Calculated properties

formula; symmetry; case; functional; result; measured
ordered ZnSe0.125Te0.875; No. 115; -; PET-OMat-S (machine-learned potential); "frequency of the lowest Γ-point optical mode (negative values denote imaginary frequencies) 42.96 cm^-1; direction-averaged lattice contribution to the thermal conductivity at 300 K 8.652 W/m·K; lattice thermal conductivity κ⊥ (normal to c) at 300 K 8.504 W/m·K; c-axis lattice thermal conductivity at 300 K 8.948 W/m·K; orientation-averaged phonon thermal conductivity at 300 K for isotopically pure material 8.884 W/m·K"; -
ordered Zr0.5Ti0.5GeSe; No. 99; -; DFT-PBEsol; frequency of the lowest Γ-point optical mode (negative values denote imaginary frequencies) 110.4 cm^-1; -
SnSe2 (tin(IV) selenide); No. 166; at the lattice parameters of ZrSe2; rVV10; frequency of the lowest Γ-point optical mode (negative values denote imaginary frequencies) 96.77 cm^-1; -
TiV2CN2; No. 164; -; HSEsol; frequency of the lowest Γ-point optical mode (negative values denote imaginary frequencies) 176.1 cm^-1; -
Zn2ScAl3O8; No. 166; -; DFT-HSE06; frequency of the lowest Γ-point optical mode (negative values denote imaginary frequencies) 172.1 cm^-1; -
ordered Sn0.25Si0.75; No. 115; -; DFT-PBEsol; frequency of the lowest Γ-point optical mode (negative values denote imaginary frequencies) 88.46 cm^-1; -
Al2TeSe4; I4/m; -1% uniaxial strain along [110]; SOGGA; "frequency of the lowest Γ-point optical mode (negative values denote imaginary frequencies) 93.38 cm^-1; average ε∞ 10.40; polarization-averaged long-wavelength refractive index 3.225"; -
Hg2ZnSe3; No. 156; -; DFT-r2SCAN; frequency of the lowest Γ-point optical mode (negative values denote imaginary frequencies) 18.79 cm^-1; -
ordered In0.25Ga0.75N; No. 25; -; DFT-r2SCAN; "frequency of the lowest Γ-point optical mode (negative values denote imaginary frequencies) 113.5 cm^-1; direction-averaged lattice contribution to the thermal conductivity at 300 K 84.44 W/m·K; orientation-averaged phonon thermal conductivity at 300 K for isotopically pure material 95.70 W/m·K"; In0.25Ga0.75N (alloy, P63mc): thermal conductivity = 2.8 W/(m K) (film, 608 nm, 295 K, time-domain thermoreflectance)
CoI3; No. 148; pressure: 3 GPa; r2SCAN+rVV10; frequency of the lowest Γ-point optical mode (negative values denote imaginary frequencies) 70.14 cm^-1; -
MgGaF5; No. 2; -; PET-MAD-S 1.6 (machine-learned potential); frequency of the lowest Γ-point optical mode (negative values denote imaginary frequencies) -145.9 cm^-1; -
MgZrIrIn; F-43m; -1.5% biaxial strain in the (001) plane; DFT-r2SCAN; frequency of the lowest Γ-point optical mode (negative values denote imaginary frequencies) 131.1 cm^-1; -